First-principles data

| Formula | Space group | Functional | Magnetization M [μB per atom] | lab value |
|---|---|---|---|---|
| BaCo3O6 | Cmcm | DFT (r2SCAN) | 0.00 | - |
| LaScSb | I4/mmm | DFT (PBE) | 0.00 | - |
| LaIrP | I41md | DFT (r2SCAN) | 0.00 | - |
| NaLaO2 (sodium lanthanum oxide) | R-3m | DFT (r2SCAN) | 0.00 | - |
| AgAuIn6Bi2 | P4mm | DFT (r2SCAN) | 0.00 | - |
| ThCr2Si2-type LuIr2Si2 | - | DFT (r2SCAN) | 0.00 | - |
| Li3FeF6 (trilithium hexafluoroferrate) | R-3 | r2SCAN+rVV10 | 0.00 | - |
| LaPdIn4 | Cmcm | DFT (r2SCAN) | 0.00 | - |
| LiBePO4 (lithium beryllium phosphate) | Pna21 | DFT (r2SCAN) | 0.00 | - |
| ZnMnO2 | Pna21 | PBE+U | 0.00 | - |
| CaCd2Al2 | I4/mmm | DFT (r2SCAN) | 0.00 | - |
| TiTaRe | I4mm | DFT (PBEsol) | 0.00 | - |
| Ta3Nb3BeSn2 | P-62m | DFT (r2SCAN) | 0.00 | - |
| PdBrF | P3m1 | r2SCAN+rVV10 | 0.00 | - |
| Ca2CoOsO6 | R-3 | r2SCAN+rVV10 | 0.10 | Ca2CoOsO6 (P21/c): saturation moment per atom 0.177 μB (powder, 5 K, SQUID hysteresis loop to 5 T) |
| Ba3Cd2Sb4 | C2/m | r2SCAN+rVV10 | 0.00 | - |
| ScTiSi | P4/nmm | DFT (PBEsol) | 0.00 | - |
| LuOs3B2 | P6/mmm | DFT (r2SCAN) | 0.00 | - |
| K2Au4S3 | I-42m | DFT (r2SCAN) | 0.00 | - |
| ZrNbAl | I4/mmm | DFT (r2SCAN) | 0.00 | - |
| CaY2H4O2 | Imm2 | r2SCANh | 0.00 | - |
| Li4CuZnO4 | Pmm2 | DFT (r2SCAN) | 0.00 | - |
| W2FeB2 | P4/mbm | DFT (r2SCAN) | 0.00 | - |
| LiNiFe4O8 | R3m | DFT (r2SCAN) | 0.79 | - |
| Sr3Ca3IrPt2 | P-62m | BEEF-vdW | 0.00 | - |
| LiCoH3 | Pm-3m | DFT (r2SCAN) | 0.20 | - |
| Hf2GeP | P63/mmc | DFT (PBEsol) | 0.00 | - |
| TlAgZn2Te4 | I-42m | r2SCAN+rVV10 | 0.00 | - |
| Fe3Al3Cr2O12 | R-3 | r2SCAN+U | 0.45 | - |
| RhHg2 | I4/mmm | DFT (r2SCAN) | 0.00 | - |
| Ce2PtIn8 | P4/mmm | DFT (r2SCAN) | 0.00 | - |
| GdRe4GeSi | Amm2 | DFT (r2SCAN) | 0.00 | - |